{"compound": "PdGaCl6", "space_group": "P-1", "method": "DFT-PBEsol", "formation energy [eV/atom]": -0.7}
{"compound": "single-layer ZrSe3 contacted by ZrSiTe", "method": "r2SCAN+rVV10", "unrelaxed work of separation [J/m²]": 0.324, "spacing [Å]": 3.36, "work function of the contact [eV]": 4.94, "change of vacuum level on adding the sheet [eV]": 0.0222}
{"compound": "BaCu(CO3)F2", "space_group": "Pbcm", "method": "hybrid DFT (HSE06)", "electronic permittivity": 2.83, "refractive index": 1.68, "birefringence": 0.133, "reflectance below the gap": 0.065, "electronic polarisability [Å³ per formula unit]": 9.01}
{"compound": "La5Co2In", "space_group": "Immm", "method": "DFT (r2SCAN)", "remark": "elastically unstable", "elastic constant (C11) [GPa]": 58.2, "elastic constant (C12) [GPa]": 25.3, "elastic constant (C13) [GPa]": 36.4, "elastic constant (C22) [GPa]": 78.5, "elastic constant (C23) [GPa]": 41.3, "elastic constant (C33) [GPa]": 39.5}
{"compound": "P63/mmc NbSe2(0001) on R-3m CuInO2(01-12)", "method": "r2SCAN+rVV10", "remark": "this method failed a lab check: work of separation", "work of separation [J/m²]": 0.73}
{"compound": "In2AlGaP2Sb2", "space_group": "Cm", "system": "(010) biaxial strain, ε∥ = -2.4%, ε⊥ = 0", "method": "hybrid DFT (HSE06)", "remark": "without LO-TO splitting", "highest zone-center phonon [cm-1]": 396}
{"compound": "CrSi2", "space_group": "I4/mmm", "lab value": "CrSi2 (P6222): formation enthalpy = -23.1 kcal/mol (298 K)", "method": "DFT (r2SCAN)", "formation energy [eV/atom]": -0.3}
{"compound": "Ti2Pd3", "space_group": "Cmcm", "method": "hybrid DFT (HSE06)", "density of states within about 0.2 eV of the Fermi level [states/eV per atom]": 0.481}
{"compound": "SnO(001) covered by BaSnO3(100)", "method": "r2SCAN+rVV10", "work of separation [J/m²]": 0.97, "shortest distance across [Å]": 2.06, "interface dipole [eV]": 0.04}
{"compound": "CsHoZnTe3", "space_group": "Cmcm", "lab value": "band gap = 2.12 eV (orthorhombic, approximate)", "method": "HSEsol", "remark": "4f levels left out", "computed least direct gap [eV]": 2.02}
{"compound": "Ag2In2SeS3", "space_group": "C2", "system": "holes", "method": "r2SCAN + spin-orbit coupling", "remark": "The undoped crystal's own electrons and holes change the coefficient by 10 μV/K or more up to 10¹⁹ per cm³ at 900 K, and the second set's often at heavier doping and lower temperature too. Those values hang on the gap, and on giving electrons and holes the same relaxation time. r2SCAN usually makes a gap too narrow. HSE06 gives these bands a gap of 1.36 eV", "highest power factor over relaxation time (with a coefficient of at least 100 microvolt per K, 300 K) [×10¹⁰ W/(m K² s)]": 8.3}
{"compound": "L10 NiFe", "space_group": "P4/mmm", "system": "(110) biaxial strain, ε = +1.5%", "lab value": "unstrained NiFe (P4/mmm): volume = 11.49 Å³/atom (diffraction)", "method": "DFT-PBEsol", "volume [Å³/atom]": 11}